According to r²SCAN, MgPt4 [I4/m, #87] has an energy above hull of 84 meV/atom, a cohesive energy of 5.32 eV/atom, a states at Fermi level of 0.94 per eV per atom, an unenhanced Sommerfeld coefficient of 11.10 mJ/(mol K²), a density of 17.42 g/cm³ and a formation energy with spin-orbit coupling of -0.415 eV/atom.
At the r²SCAN level, Sc2Mg2Pt3 [R-3m, #166] shows an energy above hull of 2 meV/atom, a cohesive energy of 5.14 eV/atom, a states at Fermi level of 0.53 per eV per atom, an unenhanced Sommerfeld coefficient of 8.68 mJ/(mol K²), a density of 9.28 g/cm³ and a formation energy with spin-orbit coupling of -1.049 eV/atom.
According to r²SCAN, Au3GaAl2 [P21/m, #11] has an energy above hull of 7 meV/atom, a cohesive energy of 3.72 eV/atom, a states at Fermi level of 0.23 per eV per atom, an unenhanced Sommerfeld coefficient of 3.30 mJ/(mol K²), a density of 11.48 g/cm³ and a formation energy with spin-orbit coupling of -0.363 eV/atom.
As measured, TlS (I4/mcm) has a formation enthalpy of -52.72 kJ/mol (298 K). As measured, TlS (tetragonal, I4/mcm) has a density of 7.62 g/cm³. According to r²SCAN+rVV10, TlS [R-3m, #166] has an energy above hull of 3 meV/atom, a cohesive energy of 3.04 eV/atom, a states at Fermi level of 0.07 per eV per atom, an unenhanced Sommerfeld coefficient of 0.30 mJ/(mol K²), a density of 7.94 g/cm³ and a formation energy with spin-orbit coupling of -0.274 eV/atom.
According to r²SCAN, Co6Al5Si [Cmmm, #65] has an energy above hull of 0.0 meV/atom, a cohesive energy of 4.79 eV/atom, a states at Fermi level of 0.23 per eV per atom, an unenhanced Sommerfeld coefficient of 6.4 mJ/(mol K²) and a density of 6.39 g/cm³.
According to r²SCAN, Y2Rh4Ga3 [Cmce, #64] has an energy above hull of 0.0 meV/atom, a cohesive energy of 5.19 eV/atom, a states at Fermi level of 0.33 per eV per atom, an unenhanced Sommerfeld coefficient of 6.93 mJ/(mol K²) and a density of 8.69 g/cm³.
According to r²SCAN, Y3Ir2 [R-3c, #167] has an energy above hull of 113 meV/atom, a cohesive energy of 6.05 eV/atom, a states at Fermi level of 0.50 per eV per atom, an unenhanced Sommerfeld coefficient of 5.90 mJ/(mol K²), a density of 8.37 g/cm³ and a formation energy with spin-orbit coupling of -0.696 eV/atom.
According to r²SCAN, Y2RhPt [Pmc21, #26] has an energy above hull of 24 meV/atom, a cohesive energy of 5.93 eV/atom, a states at Fermi level of 0.49 per eV per atom, an unenhanced Sommerfeld coefficient of 4.60 mJ/(mol K²), a density of 9.15 g/cm³ and a formation energy with spin-orbit coupling of -1.069 eV/atom.
At the r²SCAN level, YMgCo2Ni2 [Imm2, #44] shows an energy above hull of 29 meV/atom, a cohesive energy of 4.29 eV/atom, a states at Fermi level of 0.43 per eV per atom, an unenhanced Sommerfeld coefficient of 6.06 mJ/(mol K²) and a density of 6.74 g/cm³.
In experiments on Be (Im-3m), the density is 1.806 g/cm³ (bcc, 1523 K). In experiments on Be (P63/mmc), the Sommerfeld coefficient is 0.17 mJ/(mol K²) (from the heat capacity). In experiments on Be (hcp, P63/mmc), the cohesive energy is 75 kcal/mol. At the r²SCAN level, Be [Im-3m] shows an energy above hull of 99 meV/atom, a cohesive energy of 3.70 eV/atom, a states at Fermi level of 0.11 per eV per atom, an unenhanced Sommerfeld coefficient of 0.27 mJ/(mol K²) and a density of 1.92 g/cm³.
According to r²SCAN, V8C3N2 [C2/m, #12] has an energy above hull of 85 meV/atom, a cohesive energy of 6.14 eV/atom, a states at Fermi level of 0.66 per eV per atom, an unenhanced Sommerfeld coefficient of 20.2 mJ/(mol K²) and a density of 5.90 g/cm³.
At the r²SCAN+rVV10 level, TaNi2Sb2 [Pnma, #62] shows an energy above hull of 92 meV/atom, a cohesive energy of 4.96 eV/atom, a states at Fermi level of 0.50 per eV per atom, an unenhanced Sommerfeld coefficient of 5.95 mJ/(mol K²), a density of 9.43 g/cm³ and a formation energy with spin-orbit coupling of -0.208 eV/atom.
According to r²SCAN, Zn2In3Ga9 [Immm, #71] has an energy above hull of 75 meV/atom, a cohesive energy of 2.48 eV/atom, a states at Fermi level of 0.32 per eV per atom, an unenhanced Sommerfeld coefficient of 10.6 mJ/(mol K²) and a density of 6.74 g/cm³.
At the r²SCAN level, Ca2Ir12P7 [P-3, #147] shows an energy above hull of 25 meV/atom, a cohesive energy of 6.07 eV/atom, a states at Fermi level of 0.51 per eV per atom, an unenhanced Sommerfeld coefficient of 25.2 mJ/(mol K²), a density of 14.03 g/cm³ and a formation energy with spin-orbit coupling of -0.642 eV/atom.
At the r²SCAN level, SmMnSi [P4/nmm, #129] shows an energy above hull of 0.0 meV/atom, a states at Fermi level of 0.27 per eV per atom, an unenhanced Sommerfeld coefficient of 1.89 mJ/(mol K²), a density of 6.38 g/cm³ and a net moment without 4f moments of 0.00 μB per formula unit.
According to r²SCAN, TaNiIr [C2/m, #12] has an energy above hull of 41 meV/atom, a cohesive energy of 7.08 eV/atom, a states at Fermi level of 0.54 per eV per atom, an unenhanced Sommerfeld coefficient of 3.81 mJ/(mol K²), a density of 16.73 g/cm³ and a formation energy with spin-orbit coupling of -0.517 eV/atom.